compound, symmetry, system, observed, theory, remark, result
TlCu2HgBr6, R-3, -, -, r2SCAN+rVV10, -, d_NN(Cu–Br) 2.33 angstrom; d_NN(Hg–Br) 2.80 angstrom; d_NN(Tl–Br) 3.07 angstrom
K2LiAlH6, Fm-3m, at 1.5 GPa, -, PBEsol, without LO-TO splitting, highest optical phonon frequency at Γ 1517 cm⁻¹
KSiSrTe3, C2/m, -, -, evGW0 from r2SCAN, -, lowest direct quasiparticle bandgap at the evGW₀ level 3.75 eV
sulvanite-type copper tantalum sulfide, -, -, -, r2SCAN, -, ρ_calc 5.01 g/cc; decomposition energy (negative if stable) -64 meV/atom; cohesion energy 4.65 eV atom⁻¹
inverse perovskite InNSc3, -, uniaxially strained by -1.2% along [110], -, r2SCAN, -, calculated electronic band gap 0.00 eV
layered perovskite Li2O7SrTa2, I4/mmm, neutral O vacancy, -, r2SCAN, -, vacancy-induced Δμ_tot 0.00 μ_B
α-PbO2-type germanium dioxide, Pbcn, (001)-plane biaxial strain: +1.5%, "unstrained GeO2 (rutile-type, P42/mnm): highest zone-centre phonon 873 cm⁻¹ (300 K, micro-Raman spectroscopy)", r2SCAN, without LO-TO splitting, highest optical phonon frequency at Γ 792 cm⁻¹
"palladium contact on GaAs, Pd(001)/GaAs(001), with magnesium on the gallium site at the interface", -, 2D concentration of 1.56×10¹⁴ atoms per cm², -, HSE06, an idealized interface; the same calculation in r2SCAN failed its lab check on Si and Ge, n-type Schottky barrier height 1.24 eV; p-type SBH 0.11 eV